Task: estimate the HSE06 result for Cl3KTi (#1).
Answer: ε_inf 2.85, index of refraction (n) 1.69, optical birefringence 0.162, sub-bandgap reflectance 0.066 and electronic polarizability volume 11.8 Å³ per formula unit

Task: estimate the r2SCAN+rVV10 result for C15H12BrN3O (#4).
Answer: stiffness matrix element C46 0.6 GPa

Q: What does r2SCAN+rVV10 give for CaLa3Y3Se8 (R-3m)?
A: The Vzz at the Ca nucleus is 0.18 ×10²¹ V/m², the ηQ(Ca) is 0.00, the absolute value of eQV_zz/h at the calcium nucleus is 0.177 MHz, the highest pure quadrupole resonance frequency of calcium is 0.038 MHz, the Vzz at the La nucleus is -1.70 ×10²¹ V/m² and the ηQ(La) is 0.76.

Q: What does r2SCAN with HSE06 band edges give for the Sr vacancy (V_Sr) in O9P2Sr2Ti (#9) (site 4a at -0.0 0.04 -0.0)?
A: The PL FWHM (300 K, electron capture, initial charge -1) is 0.80 eV.

Q: What does r2SCAN+rVV10 shifted to the HSE06 gap give for BiCl4In (#15)?
A: The lowest photon energy with direct absorption coefficient α_dir ≥ 1 μm⁻¹ is 3.20 eV, the calculated absorption onset relative to the band gap is 0.19 eV, the lowest photon energy with direct absorption coefficient α_dir ≥ 10 μm⁻¹ is 4.01 eV, the direct-transition absorption coefficient α(589 nm) is 0.00 per μm and the ideal PCE at 0.5 μm absorber thickness (direct transitions only) is 2.5 %.

Task: estimate the r2SCAN result for BaCaO6SrW (#16).
Answer: r2SCAN band gap without spin-orbit coupling 3.34 eV

Q: What does r2SCAN give for CoIrAl2 (P4/mmm)?
A: The CIE L* is 75, the a* is 0.00, the CIELAB b* (+ yellow, − blue) is 5 and the colour coordinate C* (CIELAB) is 5.

Task: estimate the r2SCAN+rVV10 result for PbTi3O7 (100) deposited on copper gallium sulfide (110).
Answer: W_sep 0.846 J/m2, minimum distance across the interface d_min 1.83 Å and interface dipole -1.27 eV

Q: What does HSE06 give for P on Ge's site next to interstitial F in zinc-blende SiGe (F-43m) (an ordered alloy)?
A: The magnetic moment (q = 0) is 0 Bohr magnetons.

Q: What does r2SCAN+rVV10 give for INbO2 (#62) (at 600 K)?
A: The median phonon mean free path for heat conduction is 9.4 nm, the thermal-conductivity-weighted median phonon group velocity is 2.4 km/s and the median lifetime of heat-carrying phonons is 4.9 ps.

Q: What does r2SCAN with HSE06 band edges give for Si vacancy in MgSiP2 (Pna21) (in the growth that favours it most) (remark: further charges may be stable)?
A: The formation energy at the VBM for charge state +4 is 1.78 eV, the formation energy at the VBM for charge state +3 is 1.17 eV, the formation energy at the VBM for charge state +2 is 0.84 eV, the formation energy at the VBM for charge state +1 is 1.59 eV, the formation energy at the VBM for charge state 0 is 2.35 eV and the formation energy at the VBM for charge state -1 is 4.64 eV.

Q: What does r2SCAN shifted to the HSE06 gap give for INaO6Pb2 (#14)?
A: The static refractive index n(0) is 2.11, the ε_inf is 4.44, the index of refraction n for 589 nm light is 2.17, the double refraction at long wavelengths is 0.034, the optical birefringence at 589 nm is 0.036 and the νd is 26.

Task: estimate the r2SCAN result for O4PbTl2 (#62).
Answer: net magnetic moment μ 0.00 μ_B/atom

Task: estimate the r2SCAN+rVV10 result for LiPb (01-12) deposited on copper (110), fit 2.
Answer: W_sep 1.96 J/m2, minimum distance across the interface d_min 2.58 Å and ΔΦ (LiPb relative to Cu) -0.690 eV

Task: estimate the r2SCAN+rVV10 result for CdI2 on SnS2.
Answer: Eb 10.5 meV/Å², interface spacing 3.60 Å and interface dipole -0.0515 eV

Q: What does r2SCAN give for GaHo6Ni2 (#71)?
A: The ⟨q_Bader⟩(Ho) is 0.96 e, the ⟨q_Bader⟩(Ni) is -1.83 e and the ⟨q_Bader⟩(Ga) is -2.09 e.

Q: What does r2SCAN give for Li4Ba (P63/mmc)?
A: The number of interstitial electrons per formula unit is 4.05.

Q: What does r2SCAN give for GaMg3N (#221)?
A: The intermediate-to-maximum principal plasma frequency ratio is 1, the flat-surface solar absorptance is 36 %, the visible light transmission (VLT) at 10 nm film thickness is 57 %, the −ε′/ε″ (633 nm) is 1.97, the R(633 nm) is 79 % and the difference in reflectivity between polarization directions at a wavelength of 633 nm is 0 points.

Task: estimate the B3LYP result for orthorhombic FeLaO3 (#62).
Answer: cell volume per atom 12.5 Å³/atom
Measurements on it find a volume of 12.11 Å³/atom (diffraction).

Task: estimate the r2SCAN result for GdIn (#47).
Answer: product of resistivity and electron mean free path along the least favourable axis 43.9 ×10⁻¹⁶ Ω m²

Q: What does DD-RSH-CAM give for F replacing S (F_S) in tetragonal PdS (remark: further charges may be stable)?
A: The E(+/0) - E_VBM is 0.75 eV and the E_CBM - E(+/0) is 0.02 eV.

Task: estimate the HSE06 + spin-orbit coupling result for conduction electrons in AgO3Te (#11).
Answer: peak τ-scaled power factor σS²/τ at 300 K 5.8 ×10¹⁰ W/(m K² s), peak τ-scaled power factor σS²/τ at 600 K 15 ×10¹⁰ W/(m K² s) and peak τ-scaled power factor σS²/τ at 900 K 25 ×10¹⁰ W/(m K² s)

Task: estimate the r2SCAN result for O8PaSr6 (#225).
Answer: magnitude of the Pa spin magnetic moment with spin-orbit coupling 0.56 Bohr magnetons

Task: estimate the r2SCAN+rVV10 with HSE06 band edges result for F replacing Te (F_Te) in Ag2AlInTe4 (#82) (remark: further charges may be stable).
Answer: E(+/−) - E_VBM 0.68 eV and E_CBM - E(+/−) 0.85 eV